{"compound": "Pb₄S₄SnTe", "space_group": "R3m, #160", "method": "r2SCAN+rVV10", "volume [Å³ per atom]": 27.2}
{"compound": "AgAl₃", "space_group": "P-6m2, #187", "method": "r2SCAN", "density of states within about 0.2 eV of the Fermi level [states/eV per atom]": 0.313, "mean Fermi velocity [10⁵ m/s]": 10.63, "Drude plasma energy (mean over directions) [eV]": 8.855, "Drude plasma energy (in the basal plane) [eV]": 8.796, "Drude plasma energy (along c) [eV]": 8.972, "resistivity times mean free path, ρλ (mean over directions) [10⁻¹⁶ Ω m²]": 8.072}
{"compound": "BaPdP", "space_group": "P-6m2", "method": "optB86b-vdW", "energy of formation [eV per atom]": -1.01}
{"compound": "alpha-hafnium", "system": "neutral point defect Hᵢ, simulation box of 36 atoms", "method": "PBEsol", "density of states within about 0.4 eV of the Fermi level [states/eV per atom]": 0.884}
{"compound": "IMo₃Te₃", "space_group": "R-3, #148", "method": "r2SCAN+D4", "density [g/cm³]": 7.13, "energy above competing phases [meV/atom]": -9, "states at Fermi level [per eV per atom]": 0.41}
{"compound": "ZnSeO₄·H₂O", "space_group": "C2/c, #15", "method": "HSE06", "calculated band gap [eV]": 5.14}
{"compound": "CrF₆InTl₂", "space_group": "Fm-3m, #225", "method": "r2SCAN+U", "largest atomic moment [μB]": 2.43, "magnetisation [T]": 0.00, "lead of parallel spins over the best other order [meV per magnetic atom]": -2}
{"compound": "RbAlCl4", "space_group": "Pnma", "method": "r2SCAN+rVV10", "net moment [μB per atom]": 0.00}
{"compound": "Cd(OH)2", "space_group": "Pmn21", "method": "r2SCAN+D4, harmonic", "lowest optical phonon at Γ (negative if imaginary) by r2SCAN [cm⁻¹]": 48, "highest phonon at Γ without the LO shift by r2SCAN [cm⁻¹]": 3709, "lowest phonon among the waves that double the cell (negative if imaginary) by r2SCAN [cm⁻¹]": 31, "most imaginary phonon (negative, or 0 if there is none) by r2SCAN [cm⁻¹]": 0, "top of the phonon spectrum by r2SCAN [cm⁻¹]": 3709, "mean phonon frequency by r2SCAN [cm⁻¹]": 834, "experimental value": "Cd(OH)2 (P-3m1): highest zone-centre phonon = 3607 cm⁻¹ (powder, infrared absorption)"}
{"compound": "C49 hafnium disilicide", "method": "PBEsol with the coupling to phonons", "Sommerfeld coefficient γ [mJ/(mol K²)]": 1.85}
{"compound": "InTaS2", "space_group": "P63/mmc", "method": "r2SCAN", "net moment [μB per atom]": 0.00}
{"compound": "SSeSn", "space_group": "P2/m, #10", "system": "2D slab, number of layers: 5", "method": "PBE+D3(BJ)", "cleavage energy [J/m²]": 0.35}
{"compound": "fluorite-type SrCl2", "space_group": "Fm-3m", "system": "-3% uniaxial strain along [111]", "method": "PET-OMat-S (machine-learned potential)", "volume [Å³ per atom]": 28.9, "experimental value": "unstrained SrCl2 (Fm-3m): volume = 28.30 Å³/atom (diffraction)"}
{"compound": "magnesium scandium sulfide", "space_group": "Fd-3m, #227", "method": "r2SCAN", "density [g/cm³]": 2.66, "energy above competing phases [meV/atom]": -14, "cohesive energy [eV/atom]": 5.15}
{"compound": "Hg2Nb2O6Se", "space_group": "I-42d", "method": "HSE06", "calculated band gap [eV]": 3.18}
{"compound": "cesium hexabromobismuthate(III)", "space_group": "I4/m, #87", "method": "r2SCAN+rVV10", "net moment [μB per atom]": 0.00}
{"compound": "lithium thiophosphate", "space_group": "Fmm2, #42", "system": "point defect Si_{P}, ε_biaxial = -0.75%, strain plane (110) in the ordered-cell basis, doping level 1/4", "method": "HSE06", "calculated widest gap near the Fermi level [eV]": 3.846, "calculated gap between filled and empty levels [eV]": 0.000}
{"compound": "GdTiNbO6", "space_group": "P21/c", "method": "r2SCAN+U", "net moment [μB per atom]": 0.00}
{"compound": "Cl₆In₂Zr", "space_group": "Fm-3m, #225", "system": "gap: HSE06, wavelength: 589, thickness: 500", "method": "r2SCAN+rVV10 with independent particles and HSE06's gap, at 589 nm", "refractive index at 589 nm": 2.16, "birefringence at 589 nm": 0.000}
{"compound": "Sb2Br3Cl3", "space_group": "R3", "method": "PBE+D3", "density [g/cm³]": 3.76}
{"compound": "Si₂Sn₂Sr", "space_group": "P-3m1, #164", "method": "PBEsol", "resistivity at 300 K [μΩ cm]": 24.2}
{"compound": "BaCd₃O₄", "space_group": "Pm-3m, #221", "method": "LDA", "remark": "doubtful", "density of states within about 0.4 eV of the Fermi level [states/eV per atom]": 0.120}
{"compound": "manganese orthotellurate", "space_group": "R-3, #148", "method": "PBEsol+DMFT at 600 K", "magnetic ions' share of the states at the poorer edge of the gap by DMFT, taken as 0 if there is no gap or a wide band sets it [%]": 0.0, "mean lasting moment of the Mn atoms by DMFT [μB]": 4.9}
{"compound": "antimony telluride", "space_group": "R-3m, #166", "system": "2D slab, number of layers: 3", "method": "CHGNet 0.3.0+D3(BJ) (machine-learned potential)", "cleavage energy [J/m²]": 0.38}